Calculated properties

PdPtAuSn (space group F-43m, #216) was studied in r²SCAN, where its cell volume per atom equals 16.9 Å^3/atom.

pyrochlore terbium stannate was studied in r²SCAN, where its root-mean-square displacement of Tb along one axis at 298 K equals 0.073 angstrom, its root-mean-square displacement of Sn along one axis at 298 K equals 0.052 angstrom and its root-mean-square displacement of O along one axis at 298 K equals 0.074 angstrom.

YSbS (space group I4/mmm, #139) was studied in r²SCAN, where its Vzz at the S nucleus equals -3.73 ×10²¹ V/m², its asymmetry parameter of the electric field gradient at S equals 0.00, its modulus of the sulfur nuclear quadrupole coupling e²Qq/h equals 6.26 MHz and its highest-frequency S NQR line equals 3.13 MHz.

Within r²SCAN, BaSrAl₄ (space group F-43m, #216) is found to have a N(EF) of 0.48 per eV per atom.

SrRhIrO₆ (space group P312, #149) was studied in r²SCAN, where its mean on-site force constant Φii of Sr equals 85 N/m, its mean on-site force constant Φii of Rh equals 510 N/m, its mean on-site force constant Φii of Ir equals 653 N/m and its mean on-site force constant Φii of O equals 203 N/m.

Ti5Sn2Sb (space group Pbam) was studied in r²SCAN, where its total spin moment (SOC included) equals 1.16 μB per formula unit.

TiNb₂Mo (space group F-43m, #216) was studied in PET-OMat-S (machine-learned potential), where its elastic constant C11 equals 215.3 GPa, its elastic constant C12 equals 142.2 GPa and its elastic constant C44 equals -2.91 GPa.

C₁₈H₁₇FO₄ (space group P-1, #2) was studied in r2SCAN+rVV10, where its C–H nearest-neighbor distance equals 1.08 angstrom, its C–O nearest-neighbor distance equals 1.24 angstrom, its shortest C–C distance equals 1.35 angstrom and its C–F nearest-neighbor distance equals 1.35 angstrom.

SrSiTeO₆ (space group P-31c, #163) was studied in r2SCAN shifted to the HSE06 gap, where its long-wavelength index of refraction equals 1.76, its optical permittivity ε_opt equals 3.10, its refractive index at 589 nm equals 1.78, its Δn (long-wavelength limit) equals 0.058, its birefringence Δn at 589 nm equals 0.063 and its Abbe coefficient equals 54.

HfPt (space group Pnma) was studied in r²SCAN, where its average imaginary part of the interband relative permittivity (800–2500 nm) equals 28.

Within r2SCAN+U, the (11-20) face of delafossite silver ferrite (space group R-3m, #166) (terminated by AgFeO₂ over AgFeO₂) is found to have a surface formation energy of 1.03 J m-2.

Within r2SCAN+U, EuMg₃Ge₃ (space group Cmcm, #63) is found to have a mean Eu spin magnetic moment including the spin polarization it induces of 7.05 μB.

SrAg₃Se₃ (space group R-3, #148) was studied in r2SCAN+rVV10, where its σ_abs/V for a small spherical nanoparticle in water at λ = 400–700 nm equals 1.1 μm²/μm³ and its σ_abs/V for a small spherical nanoparticle in water at λ = 700–1350 nm equals 19 μm²/μm³.

Within r²SCAN, La₃Ni₄Ga₂ (space group C2/m, #12) is found to have a pressure coefficient of the highest-frequency mode of 4.2 cm-1/GPa, a mode Grüneisen parameter of the highest-frequency phonon of 1.43, a minimum mode Grüneisen parameter for frequencies at or above 50 cm-1 of 0.8 and a bulk modulus of 85 GPa.

Within r²SCAN, AlB2-type chromium diboride is found to have a cell length c of 3.086 angstrom. In the lab, it shows a = 2.973, c = 3.072 Å (powder, X-ray diffraction).

La3Mg2Zn (space group P4/mmm) was studied in r²SCAN, where its K0 equals 38 GPa.

Nitrogen on the aluminum site in InAlN₂ (space group I-42d, #122) was studied in r2SCAN with HSE06 band edges, where its trap level Et − Ev (2+/1+) equals 1.16 eV, its trap depth Ec − Et (2+/1+) equals 1.37 eV, its trap level Et − Ev (1+/0) equals 2.33 eV and its trap depth Ec − Et (1+/0) equals 0.20 eV.

The (010) face of MgTi₅N₆ (space group C2/m, #12) (8.9 Å film) was studied in HSE, where its N(E) within ~0.2 eV of EF equals 0.271 states/eV per atom.

Mg₃ZnO₄ (space group C2/m, #12) (at 4.5 GPa) was studied in GGA-PBEsol, where its frequency of the lowest Γ-point optical mode (negative values denote imaginary frequencies) equals 161.5 cm⁻¹, its directionally averaged lattice thermal conductivity κL at 300 K equals 16.80 W/mK and its κl,avg (300 K, no isotope scattering) equals 17.61 W/mK.

Within r2SCAN+rVV10, Ba₅Cd₂Sb₅F (space group Cmcm, #63) is found to have a L* of 69, a CIELAB a* (+ red, − green) of 0.00, a CIELAB b* of -5 and a C*ab of 5.

ZrPd₅P (space group P4/mmm, #123) was studied in r²SCAN, where its cell volume per atom equals 15.7 Å^3/atom.

HgC₄N₂H₄Cl₂ (space group Imma, #74) was studied in r2SCAN+rVV10, where its ΔHf equals -0.13 eV/atom.

Within r²SCAN, the 99Ru Mössbauer parameters of RuCu₂Zn₅ (space group I4/mmm, #139) is found to have an isomer shift (IS) at the Ru site relative to Ru metal of -0.66 mm/s, a quadrupole coupling eQV_zz at the Ru site of 0.08 mm/s, a Vzz at the Ru nucleus of 1.09 ×10²¹ V/m² and an asymmetry parameter of the electric field gradient at Ru of 0.00.

Ti₆CoCu (space group I4/mmm, #139) was studied in r2SCAN+rVV10, where its N(E) within ~0.2 eV of EF equals 0.935 states/eV per atom.

Within r²SCAN, the 121Sb Mössbauer parameters of Hf₂MoSb (space group P4/mmm, #123) is found to have an isomer shift (IS) at the Sb site relative to InSb of 2.27 mm/s, a quadrupole coupling eQV_zz at the Sb site of -5.08 mm/s, a Vzz at the Sb nucleus of 11.6 ×10²¹ V/m² and an asymmetry parameter of the electric field gradient at Sb of 0.00.

Within r²SCAN, LaAu3Bi (space group Cmcm) is found to have a La 5d contribution to N(EF) in states per eV per La atom of 0.70, a La 4f contribution to N(EF) in states per eV per La atom of 0.11, an Au 5d contribution to N(EF) in states per eV per Au atom of 0.074, a Bi 6s contribution to N(EF) in states per eV per Bi atom of 0.025 and a Bi 6p contribution to N(EF) in states per eV per Bi atom of 0.73.

SrMgAu₂ (space group R-3m, #166) was studied in r²SCAN, where its ħω_p equals 5.58 eV, its rms band velocity at the Fermi level equals 8.39 ×10⁵ m/s, its bulk resistivity × electron mean free path equals 14.1 ×10⁻¹⁶ Ω m², its minimum plasma frequency equals 3.86 eV, its largest principal value of ωp equals 6.26 eV and its ρ0λ along the best axis equals 11.6 ×10⁻¹⁶ Ω m².

A neutral vacancy on the nitrogen sublattice in CrZrCN (space group R3m, #160) (28-atom cell) was studied in HSE (remark: not the ground state), where its N(E) within ~0.4 eV of EF equals 0.074 states/eV per atom, its spin polarization near EF equals -74.24 %, its total spin magnetic moment of the cell equals 20 μB and its maximum local spin moment equals 2.664 μB.

Within r2SCAN+rVV10, SrCaS2 (space group P4/nmm) is found to have an energy above the hull (EAH) of 23 meV per atom, a cohesive energy of 5.04 eV/atom and a mass density of 3.17 g/cm3.

Ta₃Mo (space group Immm, #71) was studied in r²SCAN, where its ΔHf equals -0.11 eV/atom.

Within r²SCAN, CaMg₁₁Ag (space group C2/m, #12) is found to have a number of electrons per f.u. not assigned to any atom of 3.90.

TiWP (space group P-62m, #189) was studied in r²SCAN, where its N(EF) including spin-orbit coupling equals 0.32 per eV per atom and its cohesive energy Ec including the spin-orbit interaction equals 6.02 eV/atom.